First-principles data

compound; space group; system; functional; result; lab value
hexagonal hafnium diboride (HfB2); -; -; PET-OMAD-S (machine-learned potential); entropy at 298.15 K 45.93 J/(mol K); standard entropy 10.2 cal/(mol K) (298 K)
Sr2RhO4 (distrontium rhodate); Cmce; double counting: following, kelvin: 600; PBEsol+DMFT at 600 K, paramagnetic; "band gap of the paramagnetic state from DMFT 0.0 eV; DMFT mass enhancement 1.6; DMFT-calculated electronic heat capacity coefficient per f.u. 21.3 mJ/(mol K²); largest screened local moment along one axis from paramagnetic DMFT 0.5 μB; largest instantaneous local magnetic moment along one axis from DMFT 1.40 μB"; Sr2RhO4 (I41/acd): Sommerfeld coefficient 17.71 mJ/(mol K²) (from 1.5 to 7 K, from the heat capacity, on a single crystal)
PbSnTe2; R-3m; -; DFT (PBEsol); entropy at 298.15 K 209.92 J/(mol K); -
Sr2Hg; P4/mmm; -; PET-MAD, harmonic, on a structure that the potential relaxed and DFT didn't; "edge ratio ν_high/ν_low of the lowest-lying vibrational band gap predicted by an ML potential (1 for a gapless spectrum) 1; MLIP zero-point energy E_ZPE 13.4 meV per atom; S_vib (298 K, MLIP) 161.4 J/(mol K)"; -
CuPt-ordered InGaP2; R3m; -; DFT (PBEsol); "lowest optical phonon frequency at Γ (imaginary shown as negative) 63.06 cm⁻¹; average linear CTE at 300 K 5.248 ×10⁻⁶ K⁻¹; linear thermal expansion coefficient perpendicular to the c axis at 300 K 5.538 ×10⁻⁶ K⁻¹; linear expansion coefficient α_∥c at 300 K 4.667 ×10⁻⁶ K⁻¹; Grüneisen constant γ at 300 K 0.707; isobaric heat capacity C_p at T = 300 K 89.44 J/(mol K)"; -
CsLiBr2; P4/nmm; -; PBEsol, quasi-harmonic to first order, at constant pressure, with the electrons' part, if any; C_p at 300 K (PBEsol) 104.0 J/(mol K); -
Th2MoC2; C2/m; -; PET-OMat, quasi-harmonic to first order, at constant pressure, on a structure that the potential relaxed and DFT didn't; heat capacity at constant pressure at 300 K by a learned potential 107.5 J/(mol K); -
NiCoPt2O6; Cmmm; -; harmonic phonons (r2SCAN+U, with PBEsol+U's Born charges); "ω_upper/ω_lower of the lowest-lying phonon gap (r2SCAN+U, 1 if none) 1; r2SCAN+U ZPE 76.1 meV per atom; r2SCAN+U vibrational entropy S_vib at 298 K 167 J/(mol K); r2SCAN+U harmonic constant-volume heat capacity at 298 K 178 J/(mol K)"; -
cubic barium fluoride (BaF2); Fm-3m; under 8 GPa; DFT (PBEsol); "lowest optical phonon frequency at Γ (imaginary shown as negative) 235.0 cm⁻¹; average linear CTE at 300 K 9.344 ×10⁻⁶ K⁻¹; Grüneisen constant γ at 300 K 1.284; isobaric heat capacity C_p at T = 300 K 68.49 J/(mol K); entropy at 298.15 K 85.17 J/(mol K)"; "BaF2 (CaF2 structure, Fm-3m) at ambient pressure: Grüneisen parameter 1.57 (thermodynamic); BaF2 (Fm-3m) at ambient pressure: heat capacity 71.1 J/(mol K) (300.7 K), standard entropy 96.4 J/(mol K) (298 K)"
hexagonal-diamond germanium (Ge); P63/mmc; -; DFT (PBEsol); "lowest optical phonon frequency at Γ (imaginary shown as negative) 41.57 cm⁻¹; average linear CTE at 300 K 5.850 ×10⁻⁶ K⁻¹; linear thermal expansion coefficient perpendicular to the c axis at 300 K 5.620 ×10⁻⁶ K⁻¹; linear expansion coefficient α_∥c at 300 K 6.309 ×10⁻⁶ K⁻¹; Grüneisen constant γ at 300 K 0.710; isobaric heat capacity C_p at T = 300 K 23.20 J/(mol K)"; "Ge (Fd-3m): Grüneisen parameter 0.76 (high-temperature value, thermal expansion), heat capacity 23.4 J/(mol K) (293 K, listed as c_v); Ge (diamond cubic, Fd-3m): linear thermal expansion coefficient 5.75 10⁻⁶/K (298 K); Ge (diamond, Fd-3m): linear thermal expansion coefficient 5.8 10⁻⁶/K, linear thermal expansion coefficient 6 10⁻⁶/K (298 K)"
Heusler LiPd2Ge; Fm-3m; -; DFT (PBEsol); "lowest optical phonon frequency at Γ (imaginary shown as negative) 130.4 cm⁻¹; average linear CTE at 300 K 15.14 ×10⁻⁶ K⁻¹; Grüneisen constant γ at 300 K 2.281; isobaric heat capacity C_p at T = 300 K 94.76 J/(mol K); entropy at 298.15 K 132.64 J/(mol K)"; -
LaReH9; P-6m2; element: H; r2SCAN, harmonic; "ω_upper/ω_lower of the lowest phonon gap (r2SCAN, 1 if none) 2.52; E_ZPE (r2SCAN) 174.8 meV per atom; phonon entropy at 298 K calculated with r2SCAN 118 J/(mol K); mean vibration frequency of hydrogen atoms with the r²SCAN meta-GGA 1124 cm⁻¹; ⟨F⟩_H (r²SCAN) 90 N/m; one-dimensional root-mean-square displacement of hydrogen at 0 K from r2SCAN 0.1394 angstrom"; -
ScPd2In; Fm-3m; -; a learned potential, harmonic, at constant volume, on a structure that the potential relaxed and DFT didn't; harmonic heat capacity at 298 K by a learned potential 95.6 J/(mol K); -
CaMgSi2O6; R-3; -; DFT (PBEsol); "isobaric heat capacity C_p at T = 300 K 165.5 J/(mol K); entropy at 298.15 K 126.4 J/(mol K); long-wavelength refractive index n_∞ averaged over polarisation directions 1.711; Δn (n_e − n_o) -0.018"; CaMgSi2O6 (diopside, C2/c): heat capacity 166.63 J/(mol K) (298 K), standard entropy 142.5 J/(mol K) (298 K, assessed for consistency with phase equilibria), refractive index 1.67 (at 589 nm, anisotropic crystal), size of the birefringence 0.03 (single crystal, at 589 nm, natural mineral, gamma minus alpha)
NbBe2B2; I4/mmm; -; PBEsol, harmonic; "edge ratio ν_high/ν_low of the lowest-frequency vibrational band gap calculated with PBEsol (1 if no gap opens) 1.56; PBEsol zero-point energy 90.7 meV per atom; phonon entropy at 298 K calculated with the PBEsol functional 56.5 J/(mol K)"; -
BeB2O4; Cc; -; r2SCAN, harmonic, at constant volume; harmonic phonon specific heat C_ph at 298 K using the r2SCAN functional 79.1 J/(mol K); -
wurtzite ZnO; P63mc; -; DFT (PBEsol); "lowest optical phonon frequency at Γ (imaginary shown as negative) 94.85 cm⁻¹; average linear CTE at 300 K 3.495 ×10⁻⁶ K⁻¹; Grüneisen constant γ at 300 K 0.541; isobaric heat capacity C_p at T = 300 K 40.32 J/(mol K); entropy at 298.15 K 45.24 J/(mol K)"; linear thermal expansion coefficient 4 10⁻⁶/K (average coefficient), Grüneisen parameter 0.66 (298 K), heat capacity 40.2 J/(mol K) (wurtzite, 298 K), standard entropy 43.64 J/(mol K) (single crystal, 298.15 K, calorimetry)
SrCuAs; P63/mmc; -; r2SCAN, harmonic; "phonon entropy at 298 K calculated with r2SCAN 113.7 J/(mol K); r2SCAN frequency of the softest cell-doubling mode (imaginary shown as negative) 49 cm⁻¹; maximum Γ-point phonon frequency ω_max (r²SCAN, no non-analytic term correction) 198 cm⁻¹; mean phonon wavenumber at the r²SCAN level 133 cm⁻¹; E_ZPE (r2SCAN) 24.7 meV per atom; largest-magnitude imaginary frequency in the r2SCAN phonon spectrum (shown as negative, 0 if none) 0 cm⁻¹"; -
rock-salt CaS; Fm-3m; -; DFT (PBE); "average linear CTE at 300 K 14.53 ×10⁻⁶ K⁻¹; Grüneisen constant γ at 300 K 1.510; isobaric heat capacity C_p at T = 300 K 47.20 J/(mol K); entropy at 298.15 K 57.68 J/(mol K)"; linear thermal expansion coefficient 17 10⁻⁶/K (rock salt, 298 K), heat capacity 47.4 J/(mol K) (300 K), standard entropy 56 J/(mol K) (298 K)
CsInSn2S6; P-31m; -; PBEsol, harmonic, at constant volume; vibrational heat capacity at 298 K from PBEsol harmonic phonon calculations 231 J/(mol K); -
Li4AgI5; I-4; -; a learned potential, harmonic, at constant volume, on a structure that the potential relaxed and DFT didn't; harmonic heat capacity at 298 K by a learned potential 233 J/(mol K); -
zircon (ZrSiO4); -; under 10 GPa; DFT (PBEsol); "lowest optical phonon frequency at Γ (imaginary shown as negative) 82.78 cm⁻¹; average linear CTE at 300 K 1.410 ×10⁻⁶ K⁻¹; Grüneisen constant γ at 300 K 0.433; isobaric heat capacity C_p at T = 300 K 98.58 J/(mol K); entropy at 298.15 K 84.00 J/(mol K)"; ZrSiO4 (zircon, I41/amd) at ambient pressure: linear thermal expansion coefficient 4.5 10⁻⁶/K (298 to 623 K), Grüneisen parameter 0.89 (from thermal expansion, bulk modulus and specific heat, from elastic constants), heat capacity 98.46 J/(mol K) (298 K), standard entropy 20.2 cal/(mol K) (298 K)
ZrMoGe; Pnma; element: Ge; PBEsol, harmonic, at constant volume; vibrational heat capacity at 298 K from PBEsol harmonic phonon calculations 69.3 J/(mol K); -
NbMo2B6; R-3m; -; PET-OMAD-S (machine-learned potential); "average linear CTE at 300 K 9.645 ×10⁻⁶ K⁻¹; Grüneisen constant γ at 300 K 2.405; isobaric heat capacity C_p at T = 300 K 156.06 J/(mol K); entropy at 298.15 K 144.72 J/(mol K)"; -
ThFeNi2Pt2; Cmmm; -; PBEsol, harmonic; "edge ratio ν_high/ν_low of the lowest-frequency vibrational band gap calculated with PBEsol (1 if no gap opens) 1; PBEsol zero-point energy 29.0 meV per atom; phonon entropy at 298 K calculated with the PBEsol functional 216.0 J/(mol K)"; -
L12 PdCu3; -; -; DFT (PBEsol); "lowest optical phonon frequency at Γ (imaginary shown as negative) 154.3 cm⁻¹; average linear CTE at 300 K 12.70 ×10⁻⁶ K⁻¹; Grüneisen constant γ at 300 K 2.074; isobaric heat capacity C_p at T = 300 K 97.44 J/(mol K); entropy at 298.15 K 130.80 J/(mol K)"; -
Nb2VB6; R-3m; -; DFT (PBEsol); "average linear CTE at 300 K 5.760 ×10⁻⁶ K⁻¹; Grüneisen constant γ at 300 K 1.671; isobaric heat capacity C_p at T = 300 K 146.07 J/(mol K); entropy at 298.15 K 112.68 J/(mol K)"; -
InAlN2; I-42d; -; DFT (PBEsol); "lowest optical phonon frequency at Γ (imaginary shown as negative) 146.0 cm⁻¹; average linear CTE at 300 K 3.418 ×10⁻⁶ K⁻¹; Grüneisen constant γ at 300 K 0.748; isobaric heat capacity C_p at T = 300 K 70.20 J/(mol K); entropy at 298.15 K 66.04 J/(mol K)"; -
ScAuSi; P-6m2; element: Au; PBEsol, harmonic; "edge ratio ν_high/ν_low of the lowest-frequency vibrational band gap calculated with PBEsol (1 if no gap opens) 1.2; PBEsol zero-point energy 36.4 meV per atom; phonon entropy at 298 K calculated with the PBEsol functional 93.9 J/(mol K); mean vibration frequency ⟨ω⟩ of gold atoms with the PBEsol functional 99 cm⁻¹; mean force constant of Au (PBEsol) 141 N/m; DFT-PBEsol per-axis ⟨u²⟩^(1/2) of Au at T = 0 K 0.0314 angstrom"; -
modified-fluorite ruthenium oxide; -; -; PBEsol+DMFT at 600 K, paramagnetic; "DMFT mass enhancement 1.7; DMFT-calculated electronic heat capacity coefficient per f.u. 9.4 mJ/(mol K²); largest instantaneous local magnetic moment along one axis from DMFT 1.69 μB; largest screened local moment along one axis from paramagnetic DMFT 0.6 μB; band gap of the paramagnetic state from DMFT 0.0 eV"; "RuO2 (P42/mnm): Sommerfeld coefficient 5.13 mJ/(mol K²) (from 1.1 to 10 K, from the heat capacity, on a single crystal); RuO2 (phase not stated): band gap 0 eV (metallic, no gap)"
Sr2NI (strontium nitride iodide); R-3m; -; DFT (PBEsol); entropy at 298.15 K 148.24 J/(mol K); -
RbAlGe2O6; Cmcm; -; PBEsol, harmonic, at constant volume; vibrational heat capacity at 298 K from PBEsol harmonic phonon calculations 180 J/(mol K); -